* ZrHfNb2N4 (P-6m2): DFT (PBEsol) near-Fermi-level density of states (DOS, window half-width ≈ 0.2 eV) 0.362 states/eV per atom, G_VRH 173.6 GPa, polycrystalline Young's modulus (Hill) 437.1 GPa, single-crystal elastic constant C11 549.6 GPa, single-crystal elastic constant C12 184.5 GPa, single-crystal elastic constant C13 163.2 GPa
* cubic perovskite SrNbO3 (Pm-3m), -2.25% biaxial strain in the (110) plane: SCAN near-Fermi-level density of states (DOS, window half-width ≈ 0.2 eV) 0.225 states/eV per atom
* BeSnS2 (P-4m2): DFT (PBEsol) near-Fermi-level density of states (DOS, window half-width ≈ 0.2 eV) 0.260 states/eV per atom, average Fermi velocity 3.674 10⁵ m/s
* W2RuCu (I4/mmm, tetragonal), on the lattice of Ta2RuCu: WC near-Fermi-level density of states (DOS, window half-width ≈ 0.2 eV) 0.965 states/eV per atom, average Fermi velocity 3.345 10⁵ m/s
* WRu2Pt (Fm-3m, cubic): DFT (PBEsol) near-Fermi-level density of states (DOS, window half-width ≈ 0.2 eV) 1.030 states/eV per atom, average Fermi velocity 3.858 10⁵ m/s
* titanium diantimonide (TiSb2) (I4/mcm, tetragonal): DFT (PBE) (remark: doubtful) near-Fermi-level density of states (DOS, window half-width ≈ 0.2 eV) 0.261 states/eV per atom
* aluminum (Al) (Fm-3m, cubic): DFT (PBE) near-Fermi-level density of states (DOS, window half-width ≈ 0.2 eV) 0.390 states/eV per atom, average Fermi velocity 14.97 10⁵ m/s, directionally averaged bare plasma frequency 12.43 eV, bulk resistivity × MFP, directional mean 5.061 10⁻¹⁶ Ω m²; vs measured: plasma energy = 12.5 eV (Drude fit to optical data), product of resistivity and mean free path = 7.6 10⁻¹⁶ Ω m² (single crystal, by Fuchs' model, residual resistivity against thickness)
* tetragonal CsO2 (I4/mmm), +1% biaxial strain in the (110) plane: DFT (PBEsol) near-Fermi-level density of states (DOS, window half-width ≈ 0.2 eV) 2.120 states/eV per atom, average Fermi velocity 0.960 10⁵ m/s, directionally averaged bare plasma frequency 1.854 eV, bulk resistivity × MFP, directional mean 14.11 10⁻¹⁶ Ω m², energy difference ΔE with respect to the unstrained lattice 1.019 meV per atom, avg. in-plane stress (+ = tension) 0.551 GPa
* CsCl-type YCu: r2SCAN meta-GGA near-Fermi-level density of states (DOS, window half-width ≈ 0.2 eV) 0.541 states/eV per atom, average Fermi velocity 6.390 10⁵ m/s, directionally averaged bare plasma frequency 5.346 eV, bulk resistivity × MFP, directional mean 11.33 10⁻¹⁶ Ω m²
* NaTl-type LiZn, +1.8% shear strain between [001] and [110]: DFT (PBEsol) near-Fermi-level density of states (DOS, window half-width ≈ 0.2 eV) 0.305 states/eV per atom, average Fermi velocity 10.14 10⁵ m/s, directionally averaged bare plasma frequency 7.955 eV, bulk resistivity × MFP, directional mean 8.306 10⁻¹⁶ Ω m², energy difference ΔE with respect to the unstrained lattice 0.613 meV per atom, tangential stress 0.878 GPa
* fcc gold: DFT (PBEsol) near-Fermi-level density of states (DOS, window half-width ≈ 0.2 eV) 0.285 states/eV per atom, average Fermi velocity 13.34 10⁵ m/s, G_VRH 23.66 GPa, polycrystalline Young's modulus (Hill) 67.91 GPa, single-crystal elastic constant C11 192.6 GPa, single-crystal elastic constant C12 166.1 GPa; vs measured: shear modulus = 27 GPa (approximate value), Young's modulus = 78 GPa (fcc), C11 = 186 GPa (fcc), C12 = 162.98 GPa (single crystal, 296.5 K)
* Mo2ZrCN2 (P3m1, trigonal): WC near-Fermi-level density of states (DOS, window half-width ≈ 0.2 eV) 0.509 states/eV per atom
* VNbCN (Pmm2, orthorhombic): TPSS near-Fermi-level density of states (DOS, window half-width ≈ 0.2 eV) 0.714 states/eV per atom, average Fermi velocity 2.673 10⁵ m/s
* HfSeTe, sheet, two layers, parallel, Te over Hf: DFT (PBE) near-Fermi-level density of states (DOS, window half-width ≈ 0.2 eV) 0.214 states/eV per atom
* niobium dicarbide (NbC2) (P6/mmm, hexagonal), on the lattice of NbB2: r²SCAN+D3(BJ) near-Fermi-level density of states (DOS, window half-width ≈ 0.2 eV) 0.487 states/eV per atom, average Fermi velocity 7.886 10⁵ m/s
* rock-salt HfC (Fm-3m): AM05 near-Fermi-level density of states (DOS, window half-width ≈ 0.2 eV) 0.145 states/eV per atom
* RhCuAl2 (P3m1, trigonal), on the lattice of AgCuAl2: WC (remark: doubtful) near-Fermi-level density of states (DOS, window half-width ≈ 0.2 eV) 0.518 states/eV per atom
* Ta2RuCu (I4/mmm, tetragonal): r2SCAN meta-GGA near-Fermi-level density of states (DOS, window half-width ≈ 0.2 eV) 0.665 states/eV per atom, average Fermi velocity 4.937 10⁵ m/s, directionally averaged bare plasma frequency 5.741 eV, Drude plasma frequency for light polarized in the basal plane 5.841 eV, ωp ∥ c 5.535 eV, bulk resistivity × MFP, directional mean 8.430 10⁻¹⁶ Ω m²
* TaGe3 (I4/mmm, tetragonal): vdW-DF2 near-Fermi-level density of states (DOS, window half-width ≈ 0.2 eV) 0.700 states/eV per atom, average Fermi velocity 5.259 10⁵ m/s
* Heusler LiAg2Sn (Fm-3m, cubic): rev-vdW-DF2 near-Fermi-level density of states (DOS, window half-width ≈ 0.2 eV) 0.241 states/eV per atom, average Fermi velocity 11.54 10⁵ m/s
* rocksalt tantalum carbide: optB88-vdW near-Fermi-level density of states (DOS, window half-width ≈ 0.2 eV) 0.317 states/eV per atom, average Fermi velocity 9.551 10⁵ m/s
* delta′-LiAl3: r2SCAN meta-GGA near-Fermi-level density of states (DOS, window half-width ≈ 0.2 eV) 0.299 states/eV per atom, average Fermi velocity 12.20 10⁵ m/s, G_VRH 47.55 GPa, polycrystalline Young's modulus (Hill) 116.2 GPa, single-crystal elastic constant C11 136.8 GPa, single-crystal elastic constant C12 35.89 GPa
* B2 CuZn, +1% biaxial strain in the (111) plane: r2SCAN meta-GGA near-Fermi-level density of states (DOS, window half-width ≈ 0.2 eV) 0.235 states/eV per atom, average Fermi velocity 13.42 10⁵ m/s, directionally averaged bare plasma frequency 9.914 eV, Drude plasma frequency for light polarized in the basal plane 9.901 eV, ωp ∥ c 9.940 eV, bulk resistivity × MFP, directional mean 7.077 10⁻¹⁶ Ω m²
* AlB2-type YB2 (P6/mmm): r2SCAN meta-GGA near-Fermi-level density of states (DOS, window half-width ≈ 0.2 eV) 0.286 states/eV per atom, average Fermi velocity 6.496 10⁵ m/s, polycrystalline Young's modulus (Hill) 359.4 GPa, single-crystal elastic constant C11 367.7 GPa, single-crystal elastic constant C12 49.13 GPa, single-crystal elastic constant C13 79.06 GPa